Calculated properties

DFT-PBEsol run on monoclinic TiRb2Cl2Br4 (#12) (remark: without LO-TO splitting) finished: highest-frequency Γ mode without LO–TO splitting = 337 cm-1
rVV10 run on 1T-NbSe2 (#164), uniaxial [1-100] strain of -0.75% (remark: without LO-TO splitting) finished: highest-frequency Γ mode without LO–TO splitting = 290 cm-1
DFT-PBEsol run on rhombohedral Pb3Ge2S3Se2 (#160) (remark: without LO-TO splitting) finished: highest-frequency Γ mode without LO–TO splitting = 236 cm-1
DFT-PBEsol run on chalcopyrite SnZnN2, (001) in-plane biaxial strain of +0.5% (remark: without LO-TO splitting) finished: highest-frequency Γ mode without LO–TO splitting = 636 cm-1
DFT-PBEsol run on tetragonal Sc2AgLiTe4 (#82) (remark: without LO-TO splitting) finished: highest-frequency Γ mode without LO–TO splitting = 289 cm-1
PET-OMAD-S (machine-learned potential) run on orthorhombic Pt5Hf3 (#55) (remark: without LO-TO splitting) finished: highest-frequency Γ mode without LO–TO splitting = 175 cm-1
RPBE run on orthorhombic PdSe2 (#61) (remark: it relaxed far from the starting structure; without LO-TO splitting) finished: highest-frequency Γ mode without LO–TO splitting = 250 cm-1 [measured: highest zone-centre phonon 271.5 cm⁻¹ (orthorhombic puckered pentagonal layered, 300 K, Raman)]
SevenNet-0 (machine-learned potential) run on tetragonal SnSr4P (#123) (remark: without LO-TO splitting) finished: highest-frequency Γ mode without LO–TO splitting = 143 cm-1
DFT-r2SCAN run on orthorhombic MoFeTi (#74) (remark: without LO-TO splitting) finished: highest-frequency Γ mode without LO–TO splitting = 363 cm-1
DFT-PBEsol run on CsCl-type LaIn (remark: without LO-TO splitting) finished: highest-frequency Γ mode without LO–TO splitting = 104 cm-1
DFT-PBEsol run on monoclinic In3AlNP3 (#8), shear strain of +2.4% between the [100] and [010] directions (remark: without LO-TO splitting) finished: highest-frequency Γ mode without LO–TO splitting = 651 cm-1
DFT-r2SCAN run on trigonal GaBAs2 (#156), (0001) in-plane biaxial strain of +1.2% (remark: without LO-TO splitting) finished: highest-frequency Γ mode without LO–TO splitting = 633 cm-1